Calculated properties

- Ni2BiSbO8 [Imm2]: vdW-DF-C09 calculated band gap 0.0 eV
- GaAl3N2Sb2 [P3m1]: r2SCAN+SOC calculated band gap 0.0 eV
- ZrAl7 [Fm-3m]: r2SCAN calculated band gap 0.0 eV
- I-copper tungsten sulfide: r2SCAN calculated band gap 1.6 eV; vs expt.: optical gap 2.1 eV (roughly, at an unstated temperature, by diffuse reflectance, on a powder)
- dinitrogen oxide (N2O) [Pnma]: HSE06 calculated band gap 7.5 eV
- pyrite-type magnesium dioxide: HSE06 calculated band gap 6.3 eV; vs expt.: MgO2 (Pa-3): optical gap 4.41 eV (nanostructure, UV-Vis absorption)
- Sb2OSe2 [C2/m]: r2SCAN+rVV10 calculated band gap 1.1 eV
- Hf2Sn2S2Se5Te [P3m1], SL with (m, n) = (2, 2): r2SCAN-L calculated band gap 0.0 eV
- La3MgAlTe7 [P6_3]: HSE06 calculated band gap 2.0 eV
- YSc3O6 [Ia-3]: HSE06 calculated band gap 5.4 eV
- Ni3ZnGe2 [P6/mmm]: PBEsol calculated band gap 0.0 eV
- Zr4Nb3VW4 [P2/m]: r2SCAN+SOC calculated band gap 0.0 eV
- In4GaP4Sb [Imm2], (100) surface, 6.3 Å film: HSE06 calculated band gap 0.4 eV
- Hg3ZnSe4 [R3m]: HSE06 calculated band gap 0.2 eV
- TlSnBrF2 [P21/m]: r2SCAN+rVV10 calculated band gap 3.0 eV
- Ba3Nb2TiO9 [P-3m1]: rMS-RPBEl calculated band gap 0.0 eV
- Hf2N2Se [P6_3/mmc], in the Hf2N2S lattice: HSE06 calculated band gap 1.5 eV
- TaNb2Mo2Rh [I4mm]: HSE06 calculated band gap 0.0 eV
- Ag2BeGeTe4 [I-4]: HSE06 calculated band gap 1.0 eV
- Ca2Ta2O7 [Fd-3m], +1% biaxial strain in the (001) plane: HSE06 calculated band gap 3.7 eV
- Sb2CNH3F14 [P2_1/m]: HSE06 calculated band gap 7.2 eV
- copper germanium sulphide (Cu2GeS3) [Cmc2_1]: HSE06 calculated band gap 1.5 eV; vs expt.: Cu2GeS3 (Cc): band gap 1.59 eV (exciton photoluminescence)
- Na3Ag5Br8 [R-3m]: HSE06 calculated band gap 2.5 eV
- carbon bisulfide (CS2) [P4_2/mnm], P = 2 GPa: HSE06 calculated band gap 3.1 eV